formula	space group	case	method	remark	result	observed
RuTe2	Pa-3	at 1 GPa	HSEsol	-	computed band gap 0.68 eV	RuTe2 (Pa-3) at ambient pressure: band gap = 0.39 eV (single crystal, optical absorption)
Ni₁₇Ge₄Se₄	P4mm, tetragonal	-	r2SCAN+rVV10	-	volume per atom 12.7 Å3/atom	-
BaAg₂F₈	I422, tetragonal	V_Ag⁰ center, relative to the pure elements, supercell of 33 atoms	DFT-HSE06	doubtful	formation energy E_f 7.20 eV	-
Ba₂TeSe₂	I4/mmm, tetragonal	-	r2SCAN+rVV10 and r2SCAN	-	effective LO phonon energy ħω_LO 20 meV	-
PbCdSn₂Sb₄	I-4, tetragonal	+0.8% biaxial strain parallel to (001)	r2SCAN+rVV10	-	electronic density of states near the Fermi level (within about 0.2 eV) 0.308 states/eV per atom; strain energy 0.359 meV per atom; direction-averaged in-plane stress σ_ip (positive for tension) 0.191 GPa	-
spinel CoGa₂O₄	-	-	DFT-r2SCAN	-	heat of formation -1.84 eV/atom	-
NbMo₅	Cmmm, orthorhombic	-	DFT-r2SCAN	-	volume per atom 16.0 Å3/atom	-
orthorhombic CaNb₂O₄(100) grown on cubic BaSnO₃(100)	-	-	r2SCAN+rVV10	-	separation work 2.07 J m⁻²; closest atomic contact across the interface 2.05 Å; interface dipole (ID) -0.593 eV	-
Mg₂In₂SeS₄	P-3m1, trigonal	-	r2SCAN+rVV10	-	abs(C_Q) for In 206 MHz; highest In NQR frequency 34.3 MHz; EFG tensor eigenvalue V_zz for Se -0.47 ×10²¹ V/m²; EFG asymmetry parameter η at the Se site 0.00	-
zinc-blende InAs	F-43m	-	AM05	-	computed band gap 0.00 eV	band gap = 0.41 eV (12 K, photoluminescence)
Mo3Ru on amorphous HfSiO4	-	-	r2SCAN with HSE06 band edges	a learned potential made the glass; doubtful	Schottky barrier to the valence band 4.588 eV	-
MoO₃	P6/mmm, hexagonal	-	DFT-r2SCAN	-	directionally averaged high-frequency permittivity 9.63	MoO3 (Pnma): electronic permittivity = 5.31
CuSnS₃	R-3, rhombohedral	-2.25% strain along [0001], no Poisson relaxation	r2SCAN+D3(BJ)	-	lowest q = 0 optical phonon frequency ν_opt (minus sign if imaginary) 66.28 cm^-1	-
BaCuIn	P-6m2	-	SG4	-	product of resistivity and electron mean free path in the ab plane 15.81 10⁻¹⁶ Ω m²; ρ_0 × λ (∥ c) 12.93 10⁻¹⁶ Ω m²	-
Fm-3m NiSi2(110) on Cm InGa3N4(010) [wurtzite (11-20)]	-	-	r2SCAN+rVV10	-	closest atomic contact across the interface 1.81 Å; interface dipole (ID) 0.82 eV	-
B-Ta₂O₅	-	Mo_Ta center	DFT-HSE06	-	(0/+1) thermodynamic transition level above the valence band edge 2.84 eV; donor ionization energy (0/+1) 1.86 eV; acceptor ionization energy (−1/0) 3.43 eV; (−1/0) thermodynamic transition level below the conduction band edge 1.27 eV; (−2/−1) thermodynamic transition level above the valence band edge 3.61 eV; (−2/−1) thermodynamic transition level below the conduction band edge 1.09 eV	-